Computed values

r2SCAN+rVV10 run on trigonal In2N [P-3m1, No. 164] finished: computed band gap = 0.00 eV
DFT-LDA run on Fe5Ge [Cmmm] finished: computed band gap = 0.00 eV
HSE06 hybrid DFT run on rhombohedral YInSe3 [R3m, No. 160] finished: computed band gap = 1.46 eV
HSE03 run on monoclinic C6H6IP [P21/m, No. 11], uniaxial strain ε = -1.6% along [010] finished: computed band gap = 3.34 eV
HSE06 hybrid DFT run on tetragonal K2Eu2BiSb [P4mm, No. 99] finished: computed band gap = 1.42 eV
HSE06 hybrid DFT run on trigonal CsNiCoCl6 [P312, No. 149] finished: computed band gap = 3.25 eV
r2SCAN meta-GGA run on tetragonal Ca2NiPd3Sn4 [P-4m2, No. 115] finished: computed band gap = 0.00 eV
HSE06 hybrid DFT run on BeTe0.892Se0.108 [F-43m], random alloy finished: computed band gap = 2.71 eV
mTASK run on monoclinic barium metatantalate [C2/m, No. 12] finished: computed band gap = 5.23 eV [experiment: BaTa2O6 (orthorhombic): band gap 4.1 eV]
r2SCAN meta-GGA run on monoclinic MnNi5 [C2/m, No. 12] finished: computed band gap = 0.00 eV
HSE06 hybrid DFT run on monoclinic C12H12N6O8 [P21/c, No. 14] finished: computed band gap = 3.49 eV
HSEsol run on reedmergnerite (NaSi3BO8) finished: computed band gap = 7.11 eV
r2SCAN meta-GGA run on monoclinic K2TiOs3O12 [C2, No. 5] finished: computed band gap = 0.07 eV
HSE06 hybrid DFT run on orthorhombic LiGe2N3 [Cmc21, No. 36] finished: computed band gap = 4.38 eV [experiment: band gap 4.16 eV]
TM run on Sc2SbSe [P4/mmm] finished: computed band gap = 0.00 eV
HSE06 hybrid DFT run on ZnV2O6 [C2] (remark: doubtful: a label or description may not fit the structure that was computed) finished: computed band gap = 4.11 eV [experiment: ZnV2O6 (C2/m): band gap 2.09 eV (powder, diffuse reflectance)]
BEEF-vdW run on tetragonal SrMnAs [P4/nmm, No. 129] (remark: not the ground state) finished: computed band gap = 0.00 eV
HSE06 hybrid DFT run on SrGe2I6 [C2/m], +1% biaxial strain in the (001) plane finished: computed band gap = 2.92 eV
rVV10 run on tetragonal CsAuCl3 perovskite [I4/mmm, No. 139] finished: computed band gap = 0.33 eV
r2SCAN meta-GGA run on kesterite CZGS finished: computed band gap = 1.02 eV [experiment: band gap 2.25 eV (single crystal, spectroscopic ellipsometry at room temperature)]
r2SCAN+U run on Mn3TiO6 [P31m] finished: computed band gap = 0.38 eV
HSE06 hybrid DFT run on orthorhombic Bi2Sn6Se9 [Cmcm, No. 63] finished: computed band gap = 0.35 eV
r2SCAN meta-GGA run on Sn6S5Te [C2/m] finished: computed band gap = 0.00 eV
AM05 run on orthorhombic VMo4Sn [Cmmm, No. 65] finished: computed band gap = 0.00 eV
WC run on tetragonal Mg2LiNi [P4/mmm, No. 123] finished: computed band gap = 0.00 eV
HSE06 hybrid DFT run on tetragonal Cs4TeS [I-4m2, No. 119] finished: computed band gap = 1.72 eV
DFT-LDA run on tetragonal titania [I41/amd, No. 141] finished: computed band gap = 3.27 eV [experiment: TiO2 (TiO2(B)): band gap 3.0 eV (n-type)]
HSE06 hybrid DFT run on LaPaN2Te [I4mm] finished: computed band gap = 2.04 eV
r2SCAN meta-GGA run on monoclinic SrCF [C2/m, No. 12] finished: computed band gap = 3.97 eV
HSE06 hybrid DFT run on monoclinic C13H10O4S2 [P21/m, No. 11] finished: computed band gap = 3.06 eV
HISS run on tetragonal Ca4Ru4B3C [I4mm, No. 107] finished: computed band gap = 0.00 eV
HSE06 hybrid DFT run on orthorhombic Zr2NiSb [Amm2, No. 38] finished: computed band gap = 0.00 eV